r2SCANh run on KGaSe₂ [C2/c], (001) in-plane biaxial strain of +1.6% finished: calculated band gap = 3.53 eV
B3LYP run on Sc₂SnO₄ [Pnma] finished: calculated band gap = 3.76 eV
HSE06 run on BiGaTeO₆ [P3̄1c] finished: calculated band gap = 3.53 eV [measured: BiGaTeO6 (P312): band gap = 3.49 eV (298 K, UV-vis diffuse reflectance)]
HSE06 run on LaScTe₃ [Pnma] finished: calculated band gap = 1.42 eV
HSE06 run on SiTeS [P1̄] finished: calculated band gap = 2.21 eV
HSE06 run on ScZn2In [P4/mmm] finished: calculated band gap = 0.00 eV
HSE06 run on Sb8Se9S3 [P-1] finished: calculated band gap = 1.48 eV
GW (G0W0 from HSE06) run on AgAuIn₂O₄ [P6̄m2] finished: calculated band gap = 1.55 eV
HSE06 run on C12H16S2 [Pc] finished: calculated band gap = 4.60 eV
HSE06 run on Rb2PtSe2 [Immm] finished: calculated band gap = 2.06 eV
PBEsol run on Mg₃Ni₂Pd₄Sb₃ [Imm2] finished: calculated band gap = 0.00 eV
HISS run on Au₄BC [P4/mmm] finished: calculated band gap = 0.00 eV
HSE06 run on Sr2GeN2 [Cmce] finished: calculated band gap = 0.00 eV
r²SCAN run on Fe2Ni9Ir [P4/mmm] finished: calculated band gap = 0.00 eV
PBEsol run on (100)-oriented ZrTiSi₂ surface [Pmn2₁], d_slab = 5.6 Å finished: calculated band gap = 0.00 eV
r2SCAN+rVV10 run on C₈H₂₆Al₂N₄ [P1̄] finished: calculated band gap = 4.01 eV